DFT results

Within DFT-r2SCAN, HfTiCu in I4mm (-1.5% uniaxial strain along [100]) is found to have an atomic volume of 17 A^3/atom. Within r2SCAN+U, Ni<sub>2</sub>AgF<sub>6</sub> in P4<sub>2</sub>/mnm is found to have an atomic volume of 12 A^3/atom. Within r2SCAN+D3(BJ), CdI2-type SiS<sub>2</sub> is found to have an atomic volume of 18 A^3/atom. When SiS2 (I-42d) is measured, the volume is 21.34 Å³/atom (diffraction). Zn<sub>4</sub>Pr<sub>3</sub>Ca<sub>3</sub>Li<sub>2</sub> in P4/mmm was studied in DFT-r2SCAN, where its atomic volume equals 27 A^3/atom.